Laboratory data

When Ca3PbN (Pm-3m, Z = 1, powder X-ray diffraction) is measured, the unit cell volume is 121.7 Å³, or 24.33 Å³ per atom.
Researchers measured K(BH)3 (Fm-3m, 56 atoms per cell, crystal structure determination) and found that its unit cell volume is 690.6 Å³, or 12.33 Å³ per atom.
When NaS (R-3m, hexagonal axes, 6 atoms per cell, diffraction) is measured, the unit cell volume is 157.4 Å³, or 26.23 Å³ per atom.
When YbCoO3 (Pnma, Z = 4, diffraction) is measured, the unit cell volume is 201.2 Å³, or 10.06 Å³ per atom.
When LuB4 (P4/mbm, 20 atoms per cell) is measured, the unit cell volume is 196.7 Å³, or 9.84 Å³ per atom.
Researchers measured Co9S8 (Fm-3m, Z = 4) and found that its unit cell volume is 978.6 Å³, or 14.39 Å³ per atom.
When SiO2 (Cc, Z = 48, 298 K, diffraction) is measured, the unit cell volume is 2123 Å³, or 14.74 Å³ per atom.
Researchers measured VCoSi (Pnma, Z = 4, 293 K, diffraction) and found that its unit cell volume is 146.8 Å³, or 12.23 Å³ per atom.
Researchers measured YMnO3 (hexagonal ferroelectric, P63cm, 30 atoms per cell, 300 K, neutron powder diffraction) and found that its unit cell volume is 374.8 Å³, or 12.49 Å³ per atom.
When K2PdCl6 (K2PtCl6 type, Fm-3m, 36 atoms per cell) is measured, the unit cell volume is 895.1 Å³, or 24.86 Å³ per atom.
When LaTe (NaCl type, Fm-3m, 8 atoms per cell) is measured, the unit cell volume is 263.3 Å³, or 32.91 Å³ per atom.
When SnO2 (rutile, P42/mnm, 6 atoms per cell) is measured, the unit cell volume is 71.67 Å³, or 11.95 Å³ per atom.